First-principles data

HSE06 predicts that BaSrCaIn₆O₁₂ (space group P-6) has a calculated electronic band gap of 3.5 eV.

HSE06 predicts that MgZr5ScSn (space group Amm2) has a calculated electronic band gap of 0.0 eV.

HSE06 gives Fe₂Ge₃O₈ (space group P4₃32) a calculated electronic band gap of 2.5 eV.

GW (G₀W₀@r2SCAN) gives double perovskite Sr₂ZnWO₆ (space group P2₁/c) a calculated electronic band gap of 5.1 eV.

r²SCAN predicts that La3MgZn (space group Cmcm) has a calculated electronic band gap of 0.0 eV.

r2SCAN+rVV10 predicts that silver niobium telluride (Ag₃NbTe₄) (space group P-43m) has a calculated electronic band gap of 1.2 eV.

WC predicts that rubidium sodium gold oxide (Rb₂NaAuO) (space group P4/mmm) has a calculated electronic band gap of 0.6 eV.

HSE06 gives CaAlGeH (space group P6₃mc) a calculated electronic band gap of 0.9 eV.

HSE06 predicts that hematite (Fe₂O₃) has a calculated electronic band gap of 2.3 eV. As measured, Fe2O3 (R-3c) has an optical gap of 2.15 eV (roughly, at room temperature, from the reflectance spectrum, on a powder).

BEEF-vdW predicts that the Sr-Mg-In compound Sr₂MgIn₃ (space group Cm) has a calculated electronic band gap of 0.0 eV.

M06-SX gives cadmium magnesium oxide (CdMg₃O₄) (space group R-3m) a calculated electronic band gap of 4.3 eV.

HSE06 gives Cd₃CoFeCr₇S₁₆ (space group P6₃mc) a calculated electronic band gap of 1.6 eV.

TASK gives Li₃Au₃H₄F₂ (space group Cm) a calculated electronic band gap of 2.0 eV.

HSE06 predicts that magnesium chromium oxide (MgCrO₄) (space group P2₁/c) has a calculated electronic band gap of 4.4 eV.

HSE06+D3 gives Sr₂SCl₂ (space group R-3m) (lattice parameters set to Sr₂SBr₂ values) a calculated electronic band gap of 5.0 eV.

HSE06 predicts that CaYPuO6 (space group P-31c) has a calculated electronic band gap of 3.2 eV.